Computed values

HfCoIr in Imma by DFT-r2SCAN -> log moment slope with log volume 1.04, hydrostatic bulk modulus 221 GPa
K3TbDy2O6 in C2/m by r2SCAN shifted to the HSE06 gap -> refractive index at long wavelengths 1.81, electronic permittivity 3.27, refractive index at 589 nm 1.84, birefringence at long wavelengths 0.074, birefringence at 589 nm 0.079, Abbe number 42
BaSr3Zn8 in P3m1 by DFT-r2SCAN -> states at the Fermi level 0.52 per eV per atom
normal spinel magnesium orthotitanate in Fd-3m, missing magnesium atom (V_Mg) by r2SCAN with HSE06 band edges -> unpaired electrons (charge -1) 1, unpaired electrons (charge -2) 0.00
Sr4Te3S in Pm-3m, uniaxially strained by +2% along [001] by DFT-PBEsol -> density 4.596 g/cm³, mean distance to the nearest neighbour 3.234 Å, shortest distance from Te to its first shell of neighbours 3.234 Å, longest distance from Te to its first shell of neighbours 3.305 Å, mean transverse strain -0.218 %
AuCr4Se8 in F-43m by DFT-r2SCAN -> electrons per atom (filled shells, Au 5d) 9.4, band centre from the Fermi level (filled shells, Au 5d) -3.98 eV, electrons per atom (filled shells, Cr 3d) 4.8, band centre from the Fermi level (filled shells, Cr 3d) -1.96 eV, electrons per atom (filled shells, Se 4p) 4.5, band centre from the Fermi level (filled shells, Se 4p) -2.72 eV
Ni3ZnC in Pm-3m by DFT-r2SCAN -> highest mode slope 6.0 cm-1/GPa, highest mode Gruneisen parameter 2.14, least Gruneisen parameter of modes from 50 cm-1 1.0, bulk modulus 213 GPa
zinc blende gallium(III) arsenide, gallium-hydrogen pair (Ga_As–H_i) by DFT-HSE06 (remark: another spin is within 0.1 eV) -> net spin moment (charge +1) 0 μB
SrInN in P4/nmm by DFT-r2SCAN -> nearest neighbours (In–N) 2.07 Å, nearest neighbours (Sr–N) 2.55 Å
EuPS3 in P21/c by r2SCAN and HSE06 -> static dielectric constant 8.5
Ga7AlSb8 in F-43m, vanadium-on-gallium substitution, 24g site at (0.0, 0.25, 0.25), under growth conditions most favorable to the defect by r2SCAN+rVV10 with HSE06 band edges (remark: further charges may be stable) -> formation energy with Fermi level in mid gap 1.35 eV
Pd3Bi2Sb2 in C2/m by DFT-r2SCAN -> quadrupole coupling size (Sb) 200 MHz, highest NQR line (Sb) 53.5 MHz
Pt3Sn(111) on TiO2(101) (anatase structure) by r2SCAN+rVV10 with HSE06 band edges -> electron barrier 0.43 eV
C8H12CdN6O4S2 in P21/c by DFT-HSE06 -> calculated band gap 4.02 eV
MoCl6 in P-31m, at 1.5 GPa by HSE06+D3 -> calculated smallest direct gap 1.818 eV
NbAs2 (10-1) (C2/m) on top of Rb2PtCl6 (111) (Fm-3m) by r2SCAN+rVV10 (remark: this method failed a lab check: work of separation) -> work of separation 0.25 J/m²
cubic indium(III) oxide, nitrogen-titanium pair (N_O–Ti_In) by DFT-r2SCAN (remark: N_O–Ti_In(+5) may not be converged) -> binding energy (positive if they attract) (N_O(+4) + Ti_In(+1) → N_O–Ti_In(+5)) -1.17 eV
Zr0.53Sr0.47OxNy glass (N/(N+O) = 0.17) by r2SCAN+rVV10 (remark: a learned potential made the glass) -> density 4.79 g/cm³
2H-tantalum diselenide by r2SCAN+rVV10 -> mean Bader basin volume (Ta) 13.9 Å³, mean Bader basin volume (Se) 26.4 Å³
orthorhombic samarium(III) fluoride, conduction-band electrons by r2SCAN with spin–orbit coupling -> highest power factor over relaxation time (300 K) 17 ×10¹⁰ W/(m K² s), highest power factor over relaxation time (600 K) 28 ×10¹⁰ W/(m K² s), highest power factor over relaxation time (900 K) 31 ×10¹⁰ W/(m K² s)
Hf2Ga3/Ge (111) metal-semiconductor junction by DFT-r2SCAN -> interface energy 0.91 J/m²
Ni2RhTe6 in P-31m by r2SCAN+rVV10 -> permittivity at 633 nm (ε1) -5.4, permittivity at 633 nm (ε2) 24
RbAg2OsBr8 in P-1 by r2SCAN+rVV10 -> field gradient Vzz (Rb) -2.62 ×10²¹ V/m², field gradient's asymmetry (Rb) 0.30, quadrupole coupling size (Rb) 8.44 MHz, highest NQR line (Rb) 4.28 MHz, field gradient Vzz (Ag) -3.66 ×10²¹ V/m², field gradient's asymmetry (Ag) 0.88
TiPd6Zn5 in P2/m by DFT-r2SCAN -> elastic constant (C44) 62.7 GPa, elastic constant (C55) 42.6 GPa, elastic constant (C66) 68.5 GPa, elastic constant (C15) -22.9 GPa, elastic constant (C25) 27.5 GPa, elastic constant (C35) -9.1 GPa
AgSbO3 in Fd-3m by optB86b-vdW -> volume 13.9 Å³/atom; vs lab value: volume = 13.44 Å³/atom (298 K, diffraction)
SrHgGeSe4 in Ama2 by DFT (LDA) -> calculated smallest direct gap 1.127 eV; vs lab value: band gap = 2.42 eV (powder)
Hf0.58Al0.25Ta0.17O1.96 glass by r2SCAN+rVV10 (remark: a learned potential made the glass) -> density 8.06 g/cm³
Ag6CuF12 in R-3 by r2SCAN, with independent particles -> film's extinction coefficient k at 248 nm 0.36, film's refractive index n at 248 nm 1.40
CoCu2Al in Pmmm by DFT-PBEsol -> volume 11.4 Å³/atom
tetragonal SZO in I4/mcm by DFT-HSE06 -> calculated band gap 5.24 eV
ZnBeTe2 in P-4m2 by r2SCAN+rVV10 -> rms displacement along one axis at 298 K (Zn) 0.110 Å, rms displacement along one axis at 298 K (Be) 0.110 Å, rms displacement along one axis at 298 K (Te) 0.093 Å
Nb/Ga2AsSb (110) metal-semiconductor junction by r2SCAN with HSE06 band edges (remark: this method failed a lab check: a barrier's change between two contacts on one III–V crystal; this method failed a lab check: a barrier's change between two nitrides or other such compounds on Si or Ge) -> electron barrier 0.09 eV, hole barrier 0.32 eV